DFT results

According to r2SCAN, Hf2ON2 (space group P1) has an electron mass (at 10° from [011]) of 0.59 m_e, an electron mass (at 22° from the normal to the bc plane) of 0.73 m_e and an electron mass (at 22° from [01−1]) of 0.79 m_e.

According to r2SCAN, Pd3In8Ga (space group Pm-3m) has an elastic constant (C11) of 108 GPa, an elastic constant (C12) of 60.0 GPa and an elastic constant (C44) of 29.7 GPa.

At the r²SCAN+U level, TbNi(SO4)(OH)3 (space group Pnma) shows an electron mass (along a) of 42 m_e.

At the OFR2 level, ZrWSe2Te2 (space group P-3m1) shows a density of states within about 0.2 eV of the Fermi level of 0.470 states/eV per atom.

At the HSE06+SOC level, holes in HfGeSe (space group P4/nmm) shows a highest power factor over relaxation time (300 K) of 70 ×10¹⁰ W/(m K² s).

At the r²SCAN+U level, nickel metavanadate (space group P-31m) shows a volume of 9.8 Å³ per atom. In the lab, NiV2O6 (P-1) shows a volume of 10.88 Å³/atom (diffraction).

At the r2SCAN level, EuIrSi3 (space group I4mm) shows a states at Fermi level with spin-orbit coupling of 0.57 per eV per atom.

According to r²SCAN+rVV10, a (011) slab of Cs3HgBr5 (space group Pnma) (Br termination above Br and Hg) has a surface energy of 0.20 J/m².

At the r2SCAN level, Na5AuO4 (space group C2/m) shows a distance to the next valence band of 0.13 eV.

At the r2SCAN level, Zr2NbB6 (space group P6/mmm) shows a plasma frequency of 6.62 eV, a rms Fermi velocity of 8.94 ×10⁵ m/s, a resistivity times mean free path of 10.3 ×10⁻¹⁶ Ω m², a lowest plasma frequency of 6.53 eV, a highest plasma frequency of 6.67 eV and a resistivity times mean free path along best axis of 10.2 ×10⁻¹⁶ Ω m².

At the PET-OMat-S (machine-learned potential) level, CuAgCdGeS2Te2 (space group C2) (on the lattice of CuAgCdSiS2Te2) (remark: without LO-TO splitting) shows a top optical phonon of 311 cm⁻¹.

At the DD-r²SCANH with spin-orbit coupling level, cubic double perovskite barium magnesium tungstate (on the r2SCAN structure) shows a calculated least direct gap of 5.29 eV.

At the r2SCAN level, a chemically disordered alloy of In0.633Sc0.367N (space group P6_3mc) shows a volume of 15.1 Å³ per atom.

At the PBEsol level, YLuCl2F4 (space group I4/mmm) shows a mean electron mass of 1.00 electron masses.

At the r2SCAN level, inverse Heusler Fe2NiSi shows a plasma frequency of 6.24 eV, a rms Fermi velocity of 6.22 ×10⁵ m/s, a resistivity times mean free path of 9.50 ×10⁻¹⁶ Ω m² and a spin polarisation of current of 84 %.

At the vdW-DF3-opt2 level, C15 RbBi2 shows a lattice constant a of 9.555 Å. When it is measured, a = 9.609 Å (C15).